DFT results

r2SCAN+rVV10 run on Ba1 Nd2 S4 [I-42d, No. 122] finished: average volume per atom = 24 Å^3/atom
PET-MAD-S 1.6+D3(BJ) (machine-learned potential) run on antifluorite Li₂O, +0.8% biaxial strain in the (110) plane finished: average volume per atom = 8 Å^3/atom [expt.: unstrained Li2O (Fm-3m): volume 8.18 Å³/atom (diffraction)]